Q: What does r2SCANh give for monoclinic NbAsO$_{5}$ (niobyl arsenate) (No. 9)?
A: The calculated minimum direct band gap is 3.257 eV.

Task: estimate the HSE06 result for ceria (ceric oxide) (No. 225) ((001)-plane biaxial strain: +1.5%).
Answer: calculated minimum direct band gap 3.511 eV
Experimentally, unstrained CeO2 (cubic fluorite, Fm-3m) has a smallest direct gap of 3.27 eV (powder, UV-vis absorption).

Task: estimate the HSE06@PBE result for wurtzite aluminium nitride ((0001)-plane biaxial strain: -2.25%).
Answer: calculated minimum direct band gap 5.945 eV
When unstrained AlN (P63mc) is measured, the band gap is 6.0 eV (direct).

Task: estimate the LDA result for a (100)-oriented surface of tetragonal CdZn$_{4}$Se$_{5}$ (No. 119) (4.1 Å thick).
Answer: calculated minimum direct band gap 2.346 eV
In the lab, Cd0.2Zn0.8Se (alloy, zincblende, F-43m) shows a band gap of 2.37 eV (film, 300 K, spectroscopic ellipsometry).

Task: estimate the HSE06@PBE result for cubic K$_{3}$P (tripotassium phosphide) (No. 225).
Answer: calculated minimum direct band gap 1.672 eV

Task: estimate the PBEsol result for tetragonal NaZnAs (No. 129) ((001)-plane biaxial strain: -0.75%).
Answer: calculated minimum direct band gap 0.418 eV

Task: estimate the LDA result for a 2D form of Ti$_{2}$N$_{2}$ClBr (with the lattice vectors of Zr$_{2}$N$_{2}$ClBr).
Answer: calculated minimum direct band gap 1.208 eV

Q: What does HSE06@PBE give for cubic boron monoarsenide (No. 216)?
A: The calculated minimum direct band gap is 4.106 eV.
Measurements on it find a smallest direct gap of 4.12 eV (zinc blende, 300 K, spectroscopic ellipsometry).

Task: estimate the AM05 result for wurtzite ZnTe (P63mc) (-1.2% biaxial strain in the (0001) plane).
Answer: calculated minimum direct band gap 1.310 eV
Experimentally, ZnTe (P63mc) has a band gap of 2.3 eV (nanostructure, micro-photoluminescence of single nanowires at room temperature).

Task: estimate the GW (G0W0 from PBEsol) result for cubic zinc monoselenide.
Answer: calculated minimum direct band gap 2.333 eV
Measurements on it find a band gap of 2.7 eV (bulk).

Task: estimate the HSE06@PBE result for zincblende gallium monoarsenide (No. 216) (uniaxial strain ε = -1.5% along [111]).
Answer: calculated minimum direct band gap 0.812 eV
When unstrained GaAs (zincblende, F-43m) is measured, the band gap is 1.4 eV.

Q: What does r²SCAN give for rhombohedral NaNCO (No. 160) ((11$\bar{2}$0)-plane biaxial strain: -2%)?
A: The calculated minimum direct band gap is 5.191 eV.

Task: estimate the rVV10 result for tetragonal MgSnS$_{2}$ (No. 129) (pressurized to 4 GPa).
Answer: calculated minimum direct band gap 1.049 eV

Q: What does rSCAN give for cubic Tl$_{3}$VSe$_{4}$ (No. 217)?
A: The calculated minimum direct band gap is 1.802 eV.

Task: estimate the HSE06@PBE result for hexagonal MgCdZnTe$_{3}$ (No. 186).
Answer: calculated minimum direct band gap 1.805 eV

Task: estimate the r²SCAN result for zincblende gallium(III) antimonide.
Answer: calculated minimum direct band gap 0.388 eV
Experimentally, it has a band gap of 0.67 eV.